According to PBEsol, rock-salt lithium chloride (space group Fm-3m, no. 225) ((110) biaxial strain, ε = +1.5%) has an atomic volume of 17 Å^3/atom. In the lab, unstrained LiCl (Fm-3m) shows a volume of 17.00 Å³/atom (diffraction). According to WC, β-lead(IV) oxide has an atomic volume of 15 Å^3/atom. When it is measured, the volume is 13.88 Å³/atom (diffraction).